DFT results

r²SCAN predicts that lithium niobate-type magnesium titanate (MgTiO3) has a lowest Γ-point phonon frequency excluding acoustic modes (imaginary reported as negative) of 253.6 1/cm, an orientation-averaged linear thermal expansion coefficient α_L(300 K) of 7.089 ppm/°C, a Grüneisen γ(300 K) of 1.289, a heat capacity C_p at 300 K of 91.75 J/(mol K) and an absolute entropy at 298.15 K of 71.85 J/(mol K). As measured, MgTiO3 (R-3) has a linear thermal expansion coefficient of 9.2 10⁻⁶/K (313 to 673 K, commercial dielectric ceramic grade) and a heat capacity of 91.88 J/(mol K) (298 K). As measured, MgTiO3 (geikelite, R-3) has a standard entropy of 74.6 J/(mol K) (298.15 K).

PET-OMAD-S (machine-learned potential) gives ZnCd2SeTe2 (P3m1) a lowest Γ-point phonon frequency excluding acoustic modes (imaginary reported as negative) of 28.71 1/cm, an orientation-averaged linear thermal expansion coefficient α_L(300 K) of 7.466 ppm/°C, a Grüneisen γ(300 K) of 0.746, a heat capacity C_p at 300 K of 145.98 J/(mol K) and an absolute entropy at 298.15 K of 268.02 J/(mol K).

r²SCAN gives monoclinic In₄N₃P (Cm) a lowest Γ-point phonon frequency excluding acoustic modes (imaginary reported as negative) of 59.40 1/cm, an orientation-averaged linear thermal expansion coefficient α_L(300 K) of 4.261 ppm/°C, a Grüneisen γ(300 K) of 0.725, a heat capacity C_p at 300 K of 165.60 J/(mol K) and an absolute entropy at 298.15 K of 204.88 J/(mol K).

r²SCAN predicts that MgTaNi2 (Fm-3m) has a lowest Γ-point phonon frequency excluding acoustic modes (imaginary reported as negative) of 121.3 1/cm, an orientation-averaged linear thermal expansion coefficient α_L(300 K) of 9.977 ppm/°C, a Grüneisen γ(300 K) of 1.779, a heat capacity C_p at 300 K of 96.40 J/(mol K) and an absolute entropy at 298.15 K of 132.44 J/(mol K).

PBEsol gives full-Heusler AuBa₂Sb a lowest Γ-point phonon frequency excluding acoustic modes (imaginary reported as negative) of 39.12 1/cm, an orientation-averaged linear thermal expansion coefficient α_L(300 K) of 18.94 ppm/°C, a Grüneisen γ(300 K) of 1.702, a heat capacity C_p at 300 K of 101.60 J/(mol K) and an absolute entropy at 298.15 K of 223.00 J/(mol K).

PBEsol predicts that cubic CuPdYMg (F-43m) has a lowest Γ-point phonon frequency excluding acoustic modes (imaginary reported as negative) of 78.66 1/cm, an orientation-averaged linear thermal expansion coefficient α_L(300 K) of 16.58 ppm/°C, a Grüneisen γ(300 K) of 1.945, a heat capacity C_p at 300 K of 100.16 J/(mol K) and an absolute entropy at 298.15 K of 161.84 J/(mol K).

PBEsol predicts that monoclinic RuPSe (P2₁/c) has a lowest Γ-point phonon frequency excluding acoustic modes (imaginary reported as negative) of 133.1 1/cm, an orientation-averaged linear thermal expansion coefficient α_L(300 K) of 5.908 ppm/°C, a Grüneisen γ(300 K) of 1.345, a heat capacity C_p at 300 K of 65.88 J/(mol K) and an absolute entropy at 298.15 K of 68.37 J/(mol K).

PET-OMAD-S (machine-learned potential) predicts that monoclinic TiSi₃O₈ (C2/m) has a lowest Γ-point phonon frequency excluding acoustic modes (imaginary reported as negative) of 150.6 1/cm, an orientation-averaged linear thermal expansion coefficient α_L(300 K) of 4.784 ppm/°C, a Grüneisen γ(300 K) of 1.231, a heat capacity C_p at 300 K of 187.6 J/(mol K) and an absolute entropy at 298.15 K of 125.0 J/(mol K).

PET-OMAD-S (machine-learned potential) predicts that InGa2SbAs2 (Cm) has a lowest Γ-point phonon frequency excluding acoustic modes (imaginary reported as negative) of 51.70 1/cm, an orientation-averaged linear thermal expansion coefficient α_L(300 K) of 5.700 ppm/°C, a Grüneisen γ(300 K) of 0.621, a heat capacity C_p at 300 K of 142.50 J/(mol K) and an absolute entropy at 298.15 K of 227.88 J/(mol K).

PET-OMAD-S (machine-learned potential) predicts that orthorhombic ruthenium monoboride (RuB) (Immm) has a lowest Γ-point phonon frequency excluding acoustic modes (imaginary reported as negative) of 200.6 1/cm, an orientation-averaged linear thermal expansion coefficient α_L(300 K) of 4.445 ppm/°C, a Grüneisen γ(300 K) of 1.237, a heat capacity C_p at 300 K of 37.14 J/(mol K) and an absolute entropy at 298.15 K of 34.66 J/(mol K).

r²SCAN gives monoclinic silver carbonate (Ag2CO3) a lowest Γ-point phonon frequency excluding acoustic modes (imaginary reported as negative) of 16.70 1/cm, an orientation-averaged linear thermal expansion coefficient α_L(300 K) of 21.98 ppm/°C, a Grüneisen γ(300 K) of 1.355, a heat capacity C_p at 300 K of 109.20 J/(mol K) and an absolute entropy at 298.15 K of 161.70 J/(mol K). Experiment gives it a heat capacity of 112.3 J/(mol K) (298.15 K, evaluated compilation) and a standard entropy of 167 J/(mol K) (298.15 K, evaluated compilation).

PBEsol gives D022-Ga₃Ti (I4/mmm) a lowest Γ-point phonon frequency excluding acoustic modes (imaginary reported as negative) of 112.8 1/cm, an orientation-averaged linear thermal expansion coefficient α_L(300 K) of 13.41 ppm/°C, an α_⊥c(300 K) of 14.00 ppm/°C, a linear thermal expansion coefficient parallel to the c axis at 300 K of 12.23 ppm/°C, a Grüneisen γ(300 K) of 1.759 and a heat capacity C_p at 300 K of 96.80 J/(mol K).

PBEsol gives orthorhombic TiZrGe₂O₈ (Immm) a lowest Γ-point phonon frequency excluding acoustic modes (imaginary reported as negative) of 60.82 1/cm, an orientation-averaged linear thermal expansion coefficient α_L(300 K) of 4.966 ppm/°C, a Grüneisen γ(300 K) of 1.107, a heat capacity C_p at 300 K of 222.2 J/(mol K) and an absolute entropy at 298.15 K of 196.1 J/(mol K).

PBEsol gives orthorhombic Mg₅SSe₄ (Immm) a lowest Γ-point phonon frequency excluding acoustic modes (imaginary reported as negative) of 88.31 1/cm, an orientation-averaged linear thermal expansion coefficient α_L(300 K) of 16.52 ppm/°C, a Grüneisen γ(300 K) of 1.689, a heat capacity C_p at 300 K of 239.4 J/(mol K), an absolute entropy at 298.15 K of 320.8 J/(mol K) and an ε_∞ (isotropic average) of 6.399.

PBEsol gives tetragonal cupric oxide (CuO) (P4₂/mmc) a lowest Γ-point phonon frequency excluding acoustic modes (imaginary reported as negative) of 174.1 1/cm, an orientation-averaged linear thermal expansion coefficient α_L(300 K) of 3.701 ppm/°C, a Grüneisen γ(300 K) of 0.541, a heat capacity C_p at 300 K of 41.36 J/(mol K) and an absolute entropy at 298.15 K of 45.14 J/(mol K). When CuO (C2/c) is measured, the linear thermal expansion coefficient is 9.3 10⁻⁶/K (mean) and the heat capacity is 42.2 J/(mol K) (298 K). When CuO (monoclinic, C2/c) is measured, the standard entropy is 43 J/(mol K).

PET-OMAD-S (machine-learned potential) predicts that orthorhombic AgYBaS₃ (Cmcm) has a lowest Γ-point phonon frequency excluding acoustic modes (imaginary reported as negative) of 53.65 1/cm, an orientation-averaged linear thermal expansion coefficient α_L(300 K) of 17.61 ppm/°C, a Grüneisen γ(300 K) of 1.718, a heat capacity C_p at 300 K of 144.84 J/(mol K) and an absolute entropy at 298.15 K of 216.18 J/(mol K).

r²SCAN predicts that tetragonal AlZrC₂ (P4/mmm) has a lowest Γ-point phonon frequency excluding acoustic modes (imaginary reported as negative) of 150.7 1/cm, an orientation-averaged linear thermal expansion coefficient α_L(300 K) of 12.33 ppm/°C, an α_⊥c(300 K) of 12.91 ppm/°C, a linear thermal expansion coefficient parallel to the c axis at 300 K of 11.17 ppm/°C, a Grüneisen γ(300 K) of 2.523 and a heat capacity C_p at 300 K of 83.56 J/(mol K).

PET-OMAD-S (machine-learned potential) gives orthorhombic Sn₃SiO₈ (Cmmm) a lowest Γ-point phonon frequency excluding acoustic modes (imaginary reported as negative) of 96.29 1/cm, an orientation-averaged linear thermal expansion coefficient α_L(300 K) of 4.469 ppm/°C, a Grüneisen γ(300 K) of 1.000, a heat capacity C_p at 300 K of 216.6 J/(mol K) and an absolute entropy at 298.15 K of 195.6 J/(mol K).

r²SCAN predicts that cubic GaRhTiMg (F-43m) has a lowest Γ-point phonon frequency excluding acoustic modes (imaginary reported as negative) of 166.7 1/cm, an orientation-averaged linear thermal expansion coefficient α_L(300 K) of 11.19 ppm/°C, a Grüneisen γ(300 K) of 1.909, a heat capacity C_p at 300 K of 92.52 J/(mol K) and an absolute entropy at 298.15 K of 114.24 J/(mol K).

PBEsol gives rhombohedral Ga₅AlN₆ (R3) a lowest Γ-point phonon frequency excluding acoustic modes (imaginary reported as negative) of 144.4 1/cm, an ε_∞ (isotropic average) of 5.573, an orientation-averaged linear thermal expansion coefficient α_L(300 K) of 3.696 ppm/°C, a Grüneisen γ(300 K) of 0.823, a heat capacity C_p at 300 K of 208.9 J/(mol K) and an absolute entropy at 298.15 K of 183.8 J/(mol K).

r²SCAN predicts that cubic RhAsSe (P2₁3) has a lowest Γ-point phonon frequency excluding acoustic modes (imaginary reported as negative) of 128.3 1/cm, an orientation-averaged linear thermal expansion coefficient α_L(300 K) of 7.339 ppm/°C, a Grüneisen γ(300 K) of 1.471, a heat capacity C_p at 300 K of 69.48 J/(mol K) and an absolute entropy at 298.15 K of 82.95 J/(mol K).

PET-OMAD-S (machine-learned potential) gives orthorhombic Al₂InP₂N (Imm2) a lowest Γ-point phonon frequency excluding acoustic modes (imaginary reported as negative) of 117.8 1/cm, an orientation-averaged linear thermal expansion coefficient α_L(300 K) of 3.602 ppm/°C, a Grüneisen γ(300 K) of 0.566, a heat capacity C_p at 300 K of 121.08 J/(mol K) and an absolute entropy at 298.15 K of 131.76 J/(mol K).

PET-OMAD-S (machine-learned potential) predicts that Hf2MoCu (Fm-3m) has a lowest Γ-point phonon frequency excluding acoustic modes (imaginary reported as negative) of 144.4 1/cm, an orientation-averaged linear thermal expansion coefficient α_L(300 K) of 8.610 ppm/°C, a Grüneisen γ(300 K) of 1.627, a heat capacity C_p at 300 K of 97.24 J/(mol K) and an absolute entropy at 298.15 K of 149.32 J/(mol K).

r²SCAN predicts that cubic Al₄As₃Bi (P-43m) has a lowest Γ-point phonon frequency excluding acoustic modes (imaginary reported as negative) of 74.33 1/cm, an orientation-averaged linear thermal expansion coefficient α_L(300 K) of 4.892 ppm/°C, a Grüneisen γ(300 K) of 0.655, a heat capacity C_p at 300 K of 179.20 J/(mol K) and an absolute entropy at 298.15 K of 235.36 J/(mol K).